First-principles data

Task: estimate the PBE with spin-orbit coupling, by independent particles and with the shift to HSE06's gap, at long wavelengths result for CsRbPb2Br6 in I-42m, #121 (gap: HSE06, wavelength: 589, thickness: 500).
Answer: static refractive index (independent-particle approximation with spin-orbit coupling) 2.19 and static-limit birefringence Δn(0) at the independent-particle level (SOC included) 0.108

Experimentally, BiCl3 (Pna21) has a volume of 27.58 Å³/atom (diffraction).
Task: estimate the r2SCAN+D4 result for bismuth chloride in Pnma, #62.
Answer: volume 30.2 Å^3/atom